DFT results

crystal; experiment; method; Sommerfeld coefficient γ, with spin-orbit coupling [mJ/(mol K²)]
alpha-LiBi; Sommerfeld coefficient 2.9 mJ/(mol K²) (at a low temperature, from the heat capacity, on a single crystal); PBEsol with the coupling to phonons, with spin-orbit coupling; 2.48